First-principles data

CsMoCl₄ in Amm2 | r2SCAN+U | cell volume per atom 32.7 Å^3/atom
orthorhombic BaZn₂As₂ | self-consistent phonons (a learned potential corrected by r2SCAN, on DFT's structure as the potential relaxed it when warm) | volume at 300 K from SCPH with an r2SCAN-corrected machine-learned potential 23.49 Å^3/atom | σ^A (300 K, SCPH, r²SCAN-corrected ML potential) 0.25; vs experimental value: volume = 23.19 Å³/atom (diffraction)
ZrTaGe₂ in R3̄m | PBEsol | cell volume per atom 18.6 Å^3/atom
MnPd(CN)₂ in R3̄m | r2SCAN | formation enthalpy 0.12 eV/atom
GaAlPSb in Pmm2, -2.4% uniaxial strain along [010] | HSE06 | calculated smallest direct gap 0.912 eV
ScGe in Cmcm | PBE | cell volume per atom 19.3 Å^3/atom
NiS2 in C2/c | r2SCAN+rVV10 | total magnetic moment per atom 0.00 μ_B/atom
TiCu in P4/mmm, on the lattice of MoCu | PBEsol | total magnetic moment per atom 0.00 μ_B/atom
NaPbF₃ in R3c | r2SCAN | calculated VBM–CBM gap 4.92 eV
GdRuPO in P4/nmm | PBE | ρ 7.85 g/cm³ | decomposition energy ΔE_d (compound minus competing phases) -52 meV per atom | cohesive energy per atom 6.29 eV/atom | density of states at the Fermi level 0.34 per eV per atom
Sr₂CrTcO₆ in P4/mmm | r2SCAN | ρ 5.93 g/cm³ | decomposition energy ΔE_d (compound minus competing phases) 18 meV per atom | cohesive energy per atom 5.61 eV/atom | density of states at the Fermi level 0.47 per eV per atom
Cs₂GaBrF₄ in P4/mmm | the Bethe-Salpeter equation (on r2SCAN's bands) | S_1 exciton binding energy (BSE) 0.540 eV | E(S_1) − E(T_1) 1.9 meV